DFT results

Cd5TeS4 in R3m, at T = 300 K / r2SCAN+rVV10 / phonon thermal conductivity along the a axis 4.4 W/m-K / lattice thermal conductivity along the b axis 4.4 W/m-K / lattice thermal conductivity along the c axis 2.0 W/m-K
Sr4Zr4O11 in P1, at 300 K / DFT (r2SCAN) / phonon thermal conductivity along the a axis 2.3 W/m-K / lattice thermal conductivity along the b axis 2.2 W/m-K / lattice thermal conductivity along the c axis 2.3 W/m-K
copper indium fluoride CuInF6 in R-3, at T = 300 K / DFT (r2SCAN) / phonon thermal conductivity (κ_ph) 7.2 W/m-K / lattice contribution to thermal conductivity in the isotopically pure limit 7.2 W/m-K / κ_ph with boundary scattering for 100 nm grains 4.9 W/m-K / thermal diffusivity α (lattice only) 2.6 mm²/s / isochoric volumetric heat capacity 2.76 MJ/(m³ K) / mode-heat-capacity-weighted average anharmonic linewidth as a percentage of frequency 2.5
strontium calcium sulfide Sr3CaS4 in Cmmm, at T = 300 K / r2SCAN+rVV10 / phonon thermal conductivity along the a axis 8.6 W/m-K / lattice thermal conductivity along the b axis 7.8 W/m-K / lattice thermal conductivity along the c axis 10 W/m-K
CsCdP3O9 in Pnma, at T = 300 K / DFT (r2SCAN) / phonon thermal conductivity along the a axis 0.63 W/m-K
rubidium platinum sulfide Rb2Pt3S4 in Fmmm, at T = 300 K / r2SCAN+rVV10 / phonon thermal conductivity along the a axis 3.7 W/m-K / lattice thermal conductivity along the b axis 3.1 W/m-K / lattice thermal conductivity along the c axis 0.60 W/m-K
lanthanum magnesium platinum oxide La2MgPtO6 in R-3, at T = 300 K / DFT (r2SCAN) / phonon thermal conductivity along the a axis 1.7 W/m-K / lattice thermal conductivity along the b axis 1.7 W/m-K / lattice thermal conductivity along the c axis 1.9 W/m-K
cesium lutetium sulfide CsLuS2 in R-3m, at T = 300 K / r2SCAN+rVV10 / phonon thermal conductivity (κ_ph) 4.3 W/m-K / lattice contribution to thermal conductivity in the isotopically pure limit 4.3 W/m-K / κ_ph with boundary scattering for 100 nm grains 3.0 W/m-K / thermal diffusivity α (lattice only) 3.0 mm²/s / isochoric volumetric heat capacity 1.43 MJ/(m³ K) / mode-heat-capacity-weighted average anharmonic linewidth as a percentage of frequency 1.6
strontium magnesium platinum oxide Sr3MgPtO6 in R-3c, at T = 600 K / DFT (r2SCAN) / phonon thermal conductivity (κ_ph) 2.8 W/m-K / lattice contribution to thermal conductivity in the isotopically pure limit 2.8 W/m-K / κ_ph with boundary scattering for 100 nm grains 2.4 W/m-K / thermal diffusivity α (lattice only) 0.96 mm²/s / isochoric volumetric heat capacity 2.89 MJ/(m³ K) / mode-heat-capacity-weighted average anharmonic linewidth as a percentage of frequency 4.5
strontium titanium oxide SrTi2O5 in C2, at T = 300 K / DFT (r2SCAN) / phonon thermal conductivity (κ_ph) 1.9 W/m-K / lattice contribution to thermal conductivity in the isotopically pure limit 1.9 W/m-K / κ_ph with boundary scattering for 100 nm grains 1.8 W/m-K / thermal diffusivity α (lattice only) 0.74 mm²/s / isochoric volumetric heat capacity 2.59 MJ/(m³ K) / mode-heat-capacity-weighted average anharmonic linewidth as a percentage of frequency 5.8
barium rhodium iridium oxide BaRhIrO6 in P312, at T = 600 K / DFT (r2SCAN) / phonon thermal conductivity (κ_ph) 2.2 W/m-K / lattice contribution to thermal conductivity in the isotopically pure limit 2.2 W/m-K / κ_ph with boundary scattering for 100 nm grains 2.0 W/m-K / thermal diffusivity α (lattice only) 0.85 mm²/s / isochoric volumetric heat capacity 2.58 MJ/(m³ K) / mode-heat-capacity-weighted average anharmonic linewidth as a percentage of frequency 4.0
orthorhombic BiBO, at T = 300 K / DFT (r2SCAN) / phonon thermal conductivity (κ_ph) 5.1 W/m-K / lattice contribution to thermal conductivity in the isotopically pure limit 5.2 W/m-K / κ_ph with boundary scattering for 100 nm grains 4.1 W/m-K / thermal diffusivity α (lattice only) 2.0 mm²/s / isochoric volumetric heat capacity 2.53 MJ/(m³ K) / mode-heat-capacity-weighted average anharmonic linewidth as a percentage of frequency 1.1
tolbachite (cupric chloride), at T = 300 K / r2SCAN+rVV10 / phonon thermal conductivity along the a axis 1.7 W/m-K / lattice thermal conductivity along the b axis 13 W/m-K / lattice thermal conductivity along the c axis 0.83 W/m-K [experiment: thermal conductivity 5.4 W/(m K) (monoclinic, polycrystal, 298 K)]
Nb2Co2GaBi in I-42d, at 600 K / DFT (r2SCAN) / phonon thermal conductivity along the a axis 6.6 W/m-K / lattice thermal conductivity along the b axis 6.6 W/m-K / lattice thermal conductivity along the c axis 4.8 W/m-K
PrBS3 in Pna2_1, at T = 600 K / DFT (r2SCAN) / phonon thermal conductivity along the a axis 0.68 W/m-K / lattice thermal conductivity along the b axis 0.74 W/m-K / lattice thermal conductivity along the c axis 1.1 W/m-K
calcite-type zinc carbonate, at T = 300 K / DFT (r2SCAN) / phonon thermal conductivity (κ_ph) 5.3 W/m-K / lattice contribution to thermal conductivity in the isotopically pure limit 5.3 W/m-K / κ_ph with boundary scattering for 100 nm grains 4.1 W/m-K / thermal diffusivity α (lattice only) 1.9 mm²/s / isochoric volumetric heat capacity 2.77 MJ/(m³ K) / mode-heat-capacity-weighted average anharmonic linewidth as a percentage of frequency 2.3 [experiment: thermal conductivity 3.43 W/(m K) (polycrystal, 97% dense, 308 K, steady state)]